First-principles data

LuCo$_{2}$P$_{2}$ (space group I4/mmm)
functional: DFT-r2SCAN
bulk modulus: 170 GPa

KP$_{2}$ (space group R$\bar{3}$m)
functional: DFT-r2SCAN
calculated band gap: 0.00 eV

Ca$_{3}$PtSi$_{5}$ (space group P$\bar{6}$2m)
functional: DFT-r2SCAN
density: 4.07 g/cm³
cohesive energy: 4.63 eV/atom
states at Fermi level: 0.27 per eV per atom

CsCl-type ScRu
functional: DFT-PBEsol
volume: 15.9 Å³ per atom
measured: volume 16.43 Å³/atom (diffraction)

gallium(III) arsenate (space group I$\bar{4}$)
functional: DFT-r2SCAN
electronic permittivity by r2SCAN: 2.59

Sb$_{4}$Se$_{3}$Te$_{3}$ (space group Pm), two-dimensional crystal, 2-layer stack
functional: PBE+D3(BJ)
cleavage energy: 0.56 J/m²

InPS$_{4}$ (space group I$\bar{4}$)
functional: DFT-r2SCAN
hole mass (harmonic mean over directions): 0.812 m_e

Zr$_{4}$H$_{5}$ (space group P$\bar{4}$2m)
functional: DFT-r2SCAN
net moment: 0.00 μB per atom

CoSCl$_{8}$ (space group I2$_{1}$2$_{1}$2$_{1}$)
functional: DFT-r2SCAN
energy of formation: -0.44 eV per atom

NbOsB (space group Pmma)
functional: DFT-r2SCAN
states at Fermi level: 0.438 per eV per atom

KMn$_{2}$CuAs$_{2}$ (space group I4/mmm)
functional: DFT-r2SCAN
density: 4.36 g/cm³
energy above competing phases: 84 meV/atom
cohesive energy: 3.26 eV/atom

MoCoNiCu (space group I$\bar{4}$m2)
functional: EAM (force field)
elastic constant C11: 111.3 GPa
elastic constant C12: 203.1 GPa
elastic constant C13: 121.0 GPa
elastic constant C33: 178.6 GPa
elastic constant C44: 72.98 GPa